{"compound": "C32H28Cl2CuN4O2", "space_group": "P-1", "method": "r2SCAN+rVV10", "saturation magnetization [T]": 0.017}
{"compound": "CsSrVBr6", "space_group": "P312", "method": "r2SCAN+U+rVV10", "saturation magnetization [T]": 0.065}
{"compound": "CaEuAuAs", "space_group": "F-43m", "method": "r2SCAN", "saturation magnetization [T]": 0.83, "electron spin polarisation at ε_F [%]": 96}
{"compound": "SrRh2Sb2", "space_group": "I4/mmm", "method": "r2SCAN", "saturation magnetization [T]": 0.093, "electron spin polarisation at ε_F [%]": -7}
{"compound": "ZrNbMn", "space_group": "I4mm", "method": "r2SCAN", "saturation magnetization [T]": 0.51, "electron spin polarisation at ε_F [%]": -17}
{"compound": "La8Ge5S", "space_group": "I-4", "method": "r2SCAN", "saturation magnetization [T]": 0.048, "electron spin polarisation at ε_F [%]": 35}
{"compound": "Rb3CaCe3S8", "space_group": "R-3m", "method": "r2SCAN+rVV10", "saturation magnetization [T]": 0.026, "electron spin polarisation at ε_F [%]": 100}
{"compound": "RbEuZnS3", "space_group": "Cmcm", "method": "r2SCAN+rVV10", "saturation magnetization [T]": 0.45, "electron spin polarisation at ε_F [%]": 100}
{"compound": "Y2CoOs3", "space_group": "R-3m", "method": "r2SCAN", "saturation magnetization [T]": 0.13, "electron spin polarisation at ε_F [%]": -32}
{"compound": "CaSc", "space_group": "P4/nmm", "method": "r2SCAN", "saturation magnetization [T]": 0.081, "electron spin polarisation at ε_F [%]": -52}
{"compound": "KSrVCl6", "space_group": "P-31c", "method": "r2SCAN+U+rVV10", "saturation magnetization [T]": 0.089}
{"compound": "Np2BrCl8", "space_group": "C2/m", "method": "r2SCAN+rVV10", "saturation magnetization [T]": 0.16, "electron spin polarisation at ε_F [%]": 100}
{"compound": "monoclinic double perovskite Lu2NiMnO6", "method": "r2SCAN+U", "saturation magnetization [T]": 0.55, "lab value": "saturation moment per atom 0.52 μB (2.5 K, magnetometry)"}
{"compound": "Ni5Pt2Zn2", "space_group": "P-1", "method": "r2SCAN", "saturation magnetization [T]": 0.33, "electron spin polarisation at ε_F [%]": -55}
{"compound": "Ti4Rh2Pd3", "space_group": "C2/m", "method": "r2SCAN", "saturation magnetization [T]": 0.13, "electron spin polarisation at ε_F [%]": 21}
{"compound": "La2Y3Pt2", "space_group": "C2/m", "method": "r2SCAN", "saturation magnetization [T]": 0.068, "electron spin polarisation at ε_F [%]": 29}